Simulation summary

formula; symmetry; case; functional; remark; result; lab value
Zn2Ba2O2SeTe; P3m1; -; DFT (PBEsol); -; B0 52 GPa; -
Co3FeB4; Cmc21; -; DFT (PBEsol); -; net magnetic moment μ 0.09 μB/atom; -
Sr2TaN3; C2/c; -; r²SCAN shifted to the HSE06 gap; -; "threshold energy for direct absorption of 1 per micrometer 3.58 eV; calculated onset energy in excess of the band gap Eg 0.06 eV; threshold energy for direct absorption of 10 per micrometer 3.76 eV; α_direct at λ = 589 nm 0.00 per μm; ideal PCE at 0.5 μm absorber thickness (direct transitions only) 0.9 %"; -
TiHf2P2; P4/mbm; -; DFT (r2SCAN); -; "R(450 nm) 45 %; R(550 nm) 47 %; R(633 nm) 48 %; R(650 nm) 48 %"; -
cubic AuZn(100)/cubic MgO(100); -; -; r²SCAN+rVV10; -; "minimum distance across the interface d_min 2.13 angstrom; interface dipole 1.73 eV"; -
Al2CS; P-4m2; S_C defect, in the growth environment that most promotes this defect; r²SCAN with HSE06 band edges; "further charges may be stable; Its formation energy is below zero at every Fermi level, so either the crystal takes up this defect in bulk, or a competing phase that would limit it isn't listed"; energy of defect formation with the Fermi level at the gap centre -1.63 eV; -
cubic YOF; F-43m; at 300 K; DFT (r2SCAN); -; "ω at 50% κph accumulation 106 cm^-1; ω at 90% κph accumulation 312 cm^-1"; -
Cu5Ba2Si4; C2/m; -; DFT (r2SCAN); -; "unscreened plasma frequency 3.17 eV; root-mean-square Fermi velocity 4.95 ×10⁵ m/s; electrical resistivity times electron MFP 25.4 ×10⁻¹⁶ Ω m²; smallest intraband plasma frequency 2.67 eV; highest plasma frequency ωp in any direction 3.69 eV; resistivity × MFP along the best axis 19.6 ×10⁻¹⁶ Ω m²"; -
Sn4Rh3NiLa2; P-4m2; -; DFT (r2SCAN); -; "bare conduction-electron plasma energy Ep 4.00 eV; smallest principal Drude plasma energy ħω_p 2.34 eV; lowest plasmon energy ħω_pl 13.42 eV; localized surface plasmon resonance quality factor −ε1/ε2 at 633 nm 0.10; solar absorptance of an opaque sample 42 %; T_lum (film thickness 10 nm) 35 %"; -
Cu3RhHf2; P4mm; under an applied pressure of 16 GPa; PET-OMat-S (machine-learned potential); -; cell volume per atom 14.1 Å^3/atom; -
cubic zinc telluride; -; -; r²SCAN+rVV10; -; "shear modulus μ 25 GPa; elastic modulus 65 GPa"; shear modulus 23.4 GPa, Young's modulus 64 GPa (zincblende, isotropic polycrystal average)
ordered Hf0.75Zr0.25; P63/mmc; -; DFT (r2SCAN); -; "imaginary part of the interband dielectric function at 0.5 eV 15; imaginary part of the interband dielectric function at 0.75 eV 35; imaginary part of the interband dielectric function at 1 eV 45; imaginary part of the interband dielectric function at 1.25 eV 30; imaginary part of the interband dielectric function at 1.5 eV 28; imaginary part of the interband dielectric function at 2 eV 27"; -
palladium dioxide; P63mc; +1% isotropic strain within the (0001) plane; r²SCAN+D3(BJ); -; perpendicular strain ε⊥ along the (0001) normal -1.327 %; -
nordenskiöldine (CaSnB2O6); -; -; DFT (r2SCAN); -; "self-trapped electron level depth 2.30 eV; self-trapping energy of the electron polaron 0.68 eV; self-trapping energy of a metal- or metalloid-centered electron polaron 0.68 eV"; -
Ti3SnO8; P2; -; DFT (r2SCAN); signs depend on the cell's orientation; "piezoelectric strain tensor component d34 -1.3 pC/N; piezoelectric strain tensor component d36 -7.2 pC/N"; -
Fe13Si2; P-1; -; DFT (r2SCAN); -; "fractional change in magnetic moment per fractional change in volume 0.80; bulk modulus of elasticity 166 GPa"; -